Computed values

Compound	Space group	System	lab value	Theory	Result
Ga2Al3As4P	R3m, no. 160	-	-	PBE+D3(BJ)	calculated smallest direct gap 1.032 eV
VMn2Co3As3	C222_1, no. 20	-	-	r²SCAN	largest atomic moment 3.64 μB; magnetisation 0.65 T; size of the spin polarisation at Fermi level 100 %; lead of parallel spins over the best other order 53 meV per magnetic atom
LiBr2	I4/mmm, no. 139	-	-	r²SCAN+rVV10	lowest optical vibration at Γ 9 cm⁻¹; highest vibration at Γ, with the longitudinal shift 304 cm⁻¹
rock-salt RhH	-	-	-	GGA-PBE	density 10.45 g/cm³; energy above competing phases 57 meV/atom; cohesive energy 3.94 eV/atom; states at Fermi level 0.97 per eV per atom
KFeSi2O6	C2, no. 5	-	-	r²SCAN+U	volume 16 Å³ per atom
CsTaO2F2	P4/mmm, no. 123	temperature: 300	-	self-consistent phonons (a learned potential corrected by r²SCAN, on DFT's structure as the potential relaxed it when warm)	temperature from which it is stable by SCPH in a potential corrected to r2SCAN 1670 K
paratellurite (TeO2)	-	spin-restricted	TeO2 (P41212): volume 14.70 Å³/atom (diffraction)	r²SCAN+U	volume 15 Å³ per atom
Ba3CdIn2	P-3m1, no. 164	-	-	GGA-PBE	density 5.36 g/cm³; energy above competing phases 11 meV/atom; cohesive energy 2.23 eV/atom; states at Fermi level 0.67 per eV per atom